Formula  Space group  System  Theory  Remark  Result  lab value
KPu₂SnCl₈  P2/m, no. 10  -  r2SCAN+U  -  magnetization 0.33 T; P(E_F) 100 %  -
Zr₆Co₅Ir  Cmmm, no. 65  -  r2SCAN + spin-orbit coupling  -  MAE/V 0.29 MJ/m³; E_MCA 0.074 meV per magnetic atom; anisotropy field 2.2 T; dimensionless magnetic hardness (κ) 1.79; theoretical limit of the magnetic energy product (BH)_max 23 kJ/m³; spin magnetization 0.34 T  -
ScGaAl₂O₆  R3, no. 146  -  r²SCAN  -  mean atomic volume 9 Å³ per atom  -
HfNb₃S₆  R3̄, no. 148  -  r²SCAN  doubtful  hole effective mass (harmonic mean over directions) 6.540 mₑ  -
CoNi  C2/m, no. 12  -  LDA  -  N(E) within ~0.2 eV of E_F 1.121 states/eV per atom; average v_F 2.629 10⁵ m/s; DOS spin polarization near E_F -71.31 %; largest local magnetic moment (spin contribution) 1.639 μB  CoNi (alloy, Fm-3m): ordered moment = 1.8 μB (for Co, neutron diffuse scattering)
Hf₂Rh₃Al  P3̄m1, no. 164  -  r²SCAN  -  N(E_F) including spin-orbit coupling 0.53 per eV per atom; cohesive energy E_c including the spin-orbit interaction 6.23 eV atom⁻¹  -
NaAlP2S6  Fdd2  -  a fit to the RPA's screening (on r2SCAN's bands)  -  screening parameter μ 1.21 Å⁻¹  -
RhPd₂Pt₅  Fmmm, no. 69  -  r2SCAN + spin-orbit coupling  -  dimensionless magnetic hardness (κ) 5.82; theoretical limit of the magnetic energy product (BH)_max 31 kJ/m³; spin magnetization 0.40 T  -
Ca₂RuIrSi₂  P4̄m2, no. 115  -  r²SCAN  -  shear modulus 56.3 GPa; E-modulus 137 GPa; Poisson ratio 0.22; density ρ 6.00 g/cm3; K 72.2 GPa; elastic anisotropy (universal index) 1.3  -
AcZr₅Ga₃  P6/mmm, no. 191  -  r²SCAN  -  magnetic moment 0.0 Bohr magnetons per atom  -
Sc₆Ge₂SiS₃  C2/m, no. 12  -  r²SCAN  -  ε_2 at 0.5 eV excluding the intraband (Drude) term 20; ε_2 at 0.75 eV excluding the intraband (Drude) term 15; ε_2 at 1 eV excluding the intraband (Drude) term 16; ε_2 at 1.25 eV excluding the intraband (Drude) term 16; ε_2 at 1.5 eV excluding the intraband (Drude) term 17; ε_2 at 2 eV excluding the intraband (Drude) term 14  -
CdGe₂Br₆  C2/m, no. 12  constrained to the PbGe₂Br₆ lattice  r2SCAN+rVV10  -  average nearest-neighbour interatomic distance 2.827 Å; mean Cd-site bond distance (CN = 6) 2.818 Å  -
Cr3AlB4  Pmmm  -  r²SCAN  -  11 component of the elastic stiffness tensor in Voigt notation 426 GPa; 12 component of the elastic stiffness tensor in Voigt notation 89.4 GPa; 13 component of the elastic stiffness tensor in Voigt notation 93.5 GPa; 22 component of the elastic stiffness tensor in Voigt notation 552 GPa; 23 component of the elastic stiffness tensor in Voigt notation 97.6 GPa; 33 component of the elastic stiffness tensor in Voigt notation 480 GPa  -
NaGa₃Te₅  R32, no. 155  -  r2SCAN+rVV10  -  normalized first moment of the occupied Te 5p projected density of states about the VBM -2.18 eV  -
Cs₂MgZnP₂  Ibam, no. 72  -  HSE  -  computed E_g (direct) 1.50 eV; computed E_g (with SOC) 1.47 eV  -
AuRhS₂  P2/c, no. 13  -  GGA-PBEsol  -  a 6.756 Å; b lattice parameter 3.527 Å; unit-cell edge length c 6.111 Å; density ρ 8.396 g/cm3; average nearest-neighbour interatomic distance 2.314 Å; lattice angle β of the conventional cell 98.61 degrees  -